Computed values

iseite (Mn2Mo3O8)
functional: B3LYP
length of lattice vector a: 5.830 Å
length of lattice vector c: 10.371 Å
expt.: a = 5.797 Å (Zn2Mo3O8 type, hexagonal)

fluorite-type AuIn2, -0.75% uniaxial strain along [110]
functional: DFT-HSE06
calculated E_gap: 0.00 eV
expt.: unstrained AuIn2 (Fm-3m): band gap 0 eV (a metal, no gap)

tetragonal thulium digermanate
functional: DFT-r2SCAN
Tm RMS displacement per axis at 0 K: 0.029 Å
Ge RMS displacement per axis at 0 K: 0.034 Å
O RMS displacement per axis at 0 K: 0.057 Å

amorphous Ge49Sb7Se22Te22
functional: r²SCAN+rVV10
remark: a learned potential made the glass
harmonic vibrational heat capacity per unit mass at 100 K: 0.204 J/g·K
harmonic vibrational heat capacity per unit mass at 150 K: 0.238 J/g·K
harmonic vibrational heat capacity per unit mass at 200 K: 0.254 J/g·K
harmonic vibrational heat capacity per unit mass at 250 K: 0.262 J/g·K
harmonic vibrational heat capacity per unit mass at 300 K: 0.267 J/g·K
harmonic vibrational heat capacity per unit mass at 400 K: 0.272 J/g·K

orthorhombic Eu2TiO5, at 600 K
functional: DFT-r2SCAN
frequency ω at which the normalized cumulative κL reaches 50%: 50 cm^-1
frequency ω at which the normalized cumulative κL reaches 90%: 184 cm^-1

LiNO2·H2O in #14
functional: r²SCAN+rVV10
B/G: 2.43
longitudinal acoustic velocity: 4.61 km s⁻¹
shear-wave speed cs: 2.37 km s⁻¹
average speed of sound: 2.66 km s⁻¹
Debye temperature TD: 370 K
glass limit of κ_lat: 1.1 W/mK

YSc2GaN4 in #6, on the lattice of YIn2GaN4
functional: DFT-r2SCAN
lowest optical phonon frequency at Γ (imaginary shown as negative): 115.1 cm^-1

Cu2BeGeS4 in #82
functional: the study of doping limits (r²SCAN, against HSE06's band edges)
p-type Fermi-level pinning energy above the valence-band maximum: 0.08 eV
CBM energy minus n-type Fermi-level pinning energy: 1.019 eV

Sr2ZnAs in #38
functional: r²SCAN+rVV10
stiffness coefficient c44: 23.7 GPa
stiffness coefficient c55: 29.4 GPa
stiffness coefficient c66: 41.1 GPa

Mn2C in #58
functional: DFT-r2SCAN
absorptive part of the interband relative permittivity at 3 eV: 14
absorptive part of the interband relative permittivity at 5 eV: 7.3

Mg2CrTa2O8 in #2
functional: r²SCAN+U
slope of Eg versus pressure: -82.4 meV/GPa
calculated ∂Eg/∂(ln V): 9.68 eV
calculated direct band gap deformation potential ∂Eg,dir/∂ln V: 9.56 eV
log-log slope of magnetic moment versus volume: 0.22
bulk modulus of elasticity: 117 GPa

amorphous Si0.59B0.32Al0.09OxNy (N/(N+O) = 0.06)
functional: r²SCAN with HSE06's shift
remark: a learned potential made the glass
calculated Tauc gap: 6.643 eV
index of refraction (n) for 633 nm light: 1.500

Ba3In2OsO9 in #71
functional: DFT-r2SCAN
5p-projected electron count per Ba site in the occupied bands: 5.9
normalized first moment of the occupied Ba 5p projected density of states about EF: -11.67 eV
5s-projected electron count per In site in the occupied bands: 0.5
normalized first moment of the occupied In 5s projected density of states about EF: -6.35 eV
5p-projected electron count per In site in the occupied bands: 0.7
normalized first moment of the occupied In 5p projected density of states about EF: -4.47 eV

(100) Pd7B4 surface in #14, slab: large
functional: DFT-r2SCAN
ΔE_CO* (r2SCAN): -1.24 eV

(331) half-Heusler ScAuSn surface in #216
functional: DFT-r2SCAN
remark: may be polar
surface energy: 1.45 J m⁻²

Fe3Si in Fm-3m, +2.4% uniaxial strain along [001], other dimensions held
functional: DFT-HSE06
net spin moment: 2.08 μB per atom
expt.: unstrained Fe3Si (D0_3 (AlFe3 type), Fm-3m): saturation moment per atom 1.21 μB (6.5 K)

VCo3Zn2 in #123
functional: DFT-PBEsol
DOS near EF (about ±0.2 eV): 0.639 states/eV per atom
Voigt–Reuss–Hill shear modulus: 84.44 GPa
polycrystalline Young's modulus (Hill): 222.7 GPa
elastic constant C11: 277.0 GPa
elastic constant C12: 195.2 GPa
elastic constant C13: 158.0 GPa

Rb4ZnCdSiSn in #8
functional: DFT-HSE06
calculated smallest valence-to-conduction band gap at the same k-point: 0.838 eV

amorphous In0.63Ge0.28Sn0.09O1.685
functional: DFT-r2SCAN
remark: a learned potential made the glass
DC dielectric constant: 14.106

Y4HfRu in #123
functional: PET-MAD-S 1.6 (machine-learned potential)
Voigt–Reuss–Hill shear modulus: 26.61 GPa
polycrystalline Young's modulus (Hill): 68.21 GPa
elastic constant C11: 124.9 GPa
elastic constant C12: 10.20 GPa
elastic constant C13: 32.09 GPa
elastic constant C33: 74.87 GPa

KTlSn2F6 in #15
functional: DFT-r2SCAN
principal EFG component Vzz at the K site: 0.85 ×10²¹ V/m²
electric field gradient asymmetry η at the potassium nucleus: 0.21
magnitude of e²qQ/h at the K site: 1.24 MHz
highest zero-field quadrupole resonance frequency of the K nuclei: 0.626 MHz
principal EFG component Vzz at the Tl site: 5.04 ×10²¹ V/m²
electric field gradient asymmetry η at the thallium nucleus: 0.32

(100) RhAgTe4 surface in #10, 15.4 Å film
functional: MVS
remark: doubtful
E_vac − EF: 5.39 eV

Zr4Co3Rh in #6
functional: DFT-r2SCAN
enthalpy of formation: -0.35 eV atom⁻¹

BaCdO2 in #152
functional: DFT-r2SCAN
elastic shear modulus: 18 GPa
Young modulus: 50 GPa